Calculations on Mg2Y (space group P6/mmm) with vdW-DF-cx yield an electronic DOS in a window of about ±0.2 eV centered on the Fermi energy of 0.791 states/eV per atom, a Fermi-surface average of vF of 4.289 10⁵ m/s, a free-carrier plasma energy averaged over all directions of 4.380 eV, an intraband plasma energy for polarisation parallel to the basal plane of 3.874 eV, a c-axis unscreened plasma energy of 5.247 eV and a ⟨ρλ⟩ (orientational average) of 13.48 10⁻¹⁶ Ω m². Calculations on ZnVO(PO4) (space group C2/c) with r2SCAN+U yield an electron DOS effective mass of 3.8 m₀, an effective DOS Nc (T = 300 K) of 1.8e+20 per cm³, an energy separation to the next conduction band of the same spin of 1.16 eV, a hole effective mass mp* of 3.5 m₀, a valence band DOS mass of 12 m₀ and a NV (300 K) of 1.1e+21 per cm³. Calculations on Ba3AlO4F (space group Pnma) with r2SCAN yield a mean Bader atomic volume of barium of 23.4 Å3, a mean Bader atomic volume of aluminum of 3.4 Å3, a mean Bader atomic volume of oxygen of 16.3 Å3 and a mean Bader atomic volume of fluorine of 15.2 Å3. With DD-RSH-CAM, we obtain for an Y antisite on the Sr site in double perovskite Sr2YTaO6 (remark: further charges may be stable) an E(1+/0) - E_VBM of 6.14 eV and an E_CBM - E(1+/0) of 0.75 eV. With HSE06, we obtain for the O 1s core level of α-MoO3 (space group Pnma) a BE relative to the VBM of 526.96 eV. With DD-RSH-CAM, we obtain for interstitial Cl in 2H-WSe2 (space group P63/mmc) an E(1+/1-) - E_VBM of 0.30 eV and an E_CBM - E(1+/1-) of 1.22 eV. With r2SCAN with HSE06 band edges, we obtain for a Si-on-N substitution in AlN (space group P42/mnm) (in the growth that favours it most) (remark: further charges may be stable) a formation energy in the +3 charge state with the Fermi level at the valence band maximum of -0.87 eV, a formation energy in the +2 charge state with the Fermi level at the valence band maximum of 2.08 eV, a formation energy in the +1 charge state with the Fermi level at the valence band maximum of 3.72 eV, a formation energy in the 0 charge state with the Fermi level at the valence band maximum of 5.89 eV and a formation energy in the -1 charge state with the Fermi level at the valence band maximum of 9.02 eV. With r2SCAN, we obtain for Ti6AlAs2 (space group P-62m) a modulus of rigidity (G) of 71.1 GPa, an elastic modulus (E) of 181 GPa, a Poisson coefficient of 0.28, a volumetric mass density of 5.24 g/cm³, a bulk modulus −V(∂P/∂V) of 132 GPa and a universal elastic anisotropy index of 0.31. With r2SCAN, we obtain for V2NiCu (space group P2/m) a highest magnetic moment on any atom of 1.24 μ_B, a volume magnetization μ0M of 0.01 T and a magnitude of the spin polarisation of the Fermi-level density of states of 1 %. With TM, we obtain for a neutral Ta vacancy in Sr2TaNbO6 (space group P4/mmm) (40-atom cell, from the pure elements) (remark: doubtful: it includes the strain energy of another functional's geometry) an E_form of 1.46 eV. Calculations on F-43m CuI(110) on F-43m CdSe(110) with r2SCAN+rVV10 yield a work of separation (WoS) of 0.718 J/m², a minimum interfacial distance of 2.36 Å and an interface dipole Δ of -0.0350 eV. Calculations on holes in the valence band of La2Mo2O9 (space group P1) with r2SCAN with spin–orbit coupling yield a peak τ-scaled power factor σS²/τ at room temperature of 9.1 ×10¹⁰ W/(m K² s), a peak τ-scaled power factor σS²/τ at 600 K of 10 ×10¹⁰ W/(m K² s) and a peak τ-scaled power factor σS²/τ at 900 K of 9.5 ×10¹⁰ W/(m K² s). With HSE06, we obtain for Zn2TeS (space group Cm) an electronic dielectric constant of 6.36, an index of refraction (n) of 2.52, a birefringence of 0.017, a reflectance R (hν < Eg) of 0.187 and an electronic polarizability of 14.5 Å³ per formula unit. Calculations on TlCuRhCl6 (space group C2) with r2SCAN+rVV10 yield a local magnetic moment on Cu of 0.58 μ_B and a local magnetic moment on Rh of 0.03 μ_B. Calculations on RbLiMnTe2 (space group I-4m2) with r2SCAN+rVV10 yield a volumetric mass density of 4.44 g/cm³, an energy relative to competing phases of -25 meV/atom and a cohesion energy of 3.24 eV per atom. Calculations on MnGe (space group P6/mmm) with PBEsol yield a current-weighted carrier mean free path ℓ (300 K) of 8.0 nm and a current spin polarization (majority spin positive) of 52 %. With HSE06, we obtain for HfPd6Al (space group Cmmm) (P4/mmm order) an electronic DOS in a window of about ±0.4 eV centered on the Fermi energy of 0.245 states/eV per atom. Calculations on TiV7 (space group R-3m) with r2SCAN yield a K0 of 124 GPa. With r2SCAN+rVV10, we obtain for C3H4N4Na2O7 (space group C2/c) a NN O–H separation of 0.97 Å, a NN O–N separation of 1.24 Å, a NN C–O separation of 1.25 Å, a dNN(N–N) of 1.31 Å, a NN C–N separation of 1.36 Å and a NN Na–O separation of 2.31 Å. Calculations on Sr2PtN2 (space group I4/mmm) (at 300 K) with r2SCAN yield a cubic force at classical thermal amplitudes (% of harmonic) of 21, a four-phonon scattering as a percentage of all scattering of heat-carrying phonons of 10 and a tunnelling contribution as a percentage of thermal conductivity of 1. Calculations on SrAu2In2(001) surface (space group Pnma) with r2SCAN yield a work function of 3.22 eV. Experiment gives CuInSnS4 (I-4) a band gap of 1.4 eV (nanostructure, UV-vis absorption). Calculations on CuInSnS4 (space group I-4) with HSE12s yield a calculated Eg of 1.99 eV. With r2SCAN with spin–orbit coupling, we obtain for SiPI (space group Pca21) a valence-band spin-splitting energy of 7 meV, a valence-band spin-splitting coefficient α of 0.17 eV Å and a conduction-band spin splitting Δc of 25 meV. Calculations on Co4Ni8Cu (space group C2/m) with r2SCAN with spin–orbit coupling yield a spin part of the magnetisation of 1.12 T. With MS1, we obtain for YLiGa (space group P63/mmc) (at 4 GPa) a cell volume per atom of 19.8 Å³/atom. Experimentally, HfO2 (Fm-3m) has a volume of 11.15 Å³/atom (diffraction). Calculations on cubic HfO2 with HSE06 yield a cell volume per atom of 10.8 Å³/atom. With r2SCAN, we obtain for Y3Pd4Zn4 (space group Immm) an Y 4d PDOS at EF (states/eV/Y atom) of 0.70, a Pd 4d PDOS at EF (states/eV/Pd atom) of 0.12 and a Zn 3d PDOS at EF (states/eV/Zn atom) of 0.007. With r2SCAN+rVV10 shifted to the HSE06 gap, we obtain for K5CoO2Se (space group P4/mmm) a calculated offset of the absorption onset above the band gap of 0.00 eV, a lowest photon energy with direct absorption coefficient α_dir ≥ 10 μm⁻¹ of 2.72 eV, a direct optical absorption coefficient α at λ = 589 nm of 0.00 per μm and an ideal solar cell efficiency η (thickness L = 0.5 μm, direct absorption) of 14.1 %. With r2SCAN, we obtain for GaAl2N3 (space group Cm) a highest lattice vibrational frequency of 871 cm-1, a frequency of the uppermost LO branch as q → 0 of 871 cm-1, a phonon band center of 494 cm-1, a Debye temperature from the mean phonon frequency of 947 K, a largest phonon band gap of 30 cm-1 and a ZPE of 91.8 meV/atom. With r2SCAN, we obtain for Hf4ZrPd (space group P4/mmm) a plasma frequency ωp of 3.41 eV, a root-mean-square Fermi velocity of 3.19 ×10⁵ m/s, an electrical resistivity times electron MFP of 14.9 ×10⁻¹⁶ Ω m², a ħω_p,min of 2.38 eV, a maximum plasma frequency of 3.83 eV and a ρλ along the most favorable axis of 12.1 ×10⁻¹⁶ Ω m². With r2SCAN+U+rVV10, we obtain for Cs3RbMn2Cl9 (space group P-3m1) a n(Cs 5p) per atom summed over filled states of 6.0, a Cs 5p-band center vs. EF (occupied states) of -7.00 eV, a n(Rb 4p) per atom summed over filled states of 6.0, a Rb 4p-band center vs. EF (occupied states) of -9.54 eV, a n(Mn 3d) per atom summed over filled states of 5.1 and a Mn 3d-band center vs. EF (occupied states) of -3.68 eV. Experiment gives RuSb2Te (alloy, Im-3) a thermal conductivity of 2.8 W/(m K) (295 K, less the electrons' part, measured total less Wiedemann-Franz part). With Boltzmann equation in r2SCAN, we obtain for RuSb2Te (space group P21/c) (temperature: 300, grain: 50) an average κL at room temperature (BTE, r2SCAN) of 10.35 W/(m·K), a 300 K lattice thermal conductivity (LTC) in the lowest-κ direction from r2SCAN Boltzmann transport calculations of 9.86 W/(m·K), a max-to-min anisotropy ratio of the phonon thermal conductivity at room temperature from r²SCAN BTE calculations of 1.11, a mean ratio of phonon line width to phonon frequency at room temperature (DFT-BTE, r2SCAN) of 0.30 %, an off-diagonal fraction κOD/κL at room temperature (BTE, r2SCAN) of 1.48 % and a direction-averaged κL (r2SCAN, 300 K, 50 nm grains) of 3.3 W/(m·K).